AgGaMg2S4 (I-42m) by DFT-LDA → volume 21 Å3/atom
KGdF4 (Pnma) by r²SCAN → volume 14 Å3/atom
AuCu2GaS4 (I-42m) by r²SCAN → volume 19 Å3/atom
B6O7N5H11 (P21) by HSE06+D3 → volume 8 Å3/atom
Br4CsFeRb (P-1) by r²SCAN+U+rVV10 → volume 36 Å3/atom
Pt3Sb4Sr2Zr (P-4m2), +2.4% (001) biaxial strain by GGA-PBEsol → volume 24 Å3/atom
Ca3Ni2P4Zn2 (P-3m1) by r²SCAN → volume 18 Å3/atom
IrLa2MgO6 (P21/c) by r²SCAN → volume 12 Å3/atom
CoNi3 (I4/mmm) by r²SCAN → volume 11 Å3/atom
C4F12O5Sb2 (C2/c) by r²SCAN+D4 → volume 14 Å3/atom [observed: volume 14.76 Å³/atom (diffraction)]
AgBiS4Zr (Imma) by r²SCAN → volume 24 Å3/atom
AlBi15O24 (P1) by r²SCANh → volume 18 Å3/atom
As2BGa (R3m), at a pressure of 7.5 GPa by HSE → volume 17 Å3/atom
La5Ag4Cu (P4/mmm) by r²SCAN → volume 27 Å3/atom
C12H6F6N2O (C2/c) by r²SCAN+rVV10 → volume 10 Å3/atom